r²SCAN gives wurtzite CdS in P63mc (-0.5% uniaxial strain along [1-100]) an average volume per atom of 25 Å³/atom. In experiments on unstrained CdS (P63mc), the volume is 25.12 Å³/atom (diffraction).
r²SCAN predicts that tetragonal As3GaN4 in P-4m2, tetragonal has a crystal density of 5.250 g/cm^3, a nearest-neighbor distance averaged over all atoms of 1.981 Å, an a of 3.252 Å, a c-axis lattice parameter of 10.48 Å and a mean distance between the arsenic site and the 4 closest atoms of 2.167 Å.
LDA predicts that orthorhombic AgLiSr2P2 in Pmm2, orthorhombic has a calculated band-gap energy of 0.0 eV.
r2SCAN with HSE06 band edges gives Br on S's site in RbBS3 in P21/c (site 4e at 0.06 0.7 0.87, in the growth that favours it most) (remark: further charges may be stable) a midgap formation energy of 1.72 eV.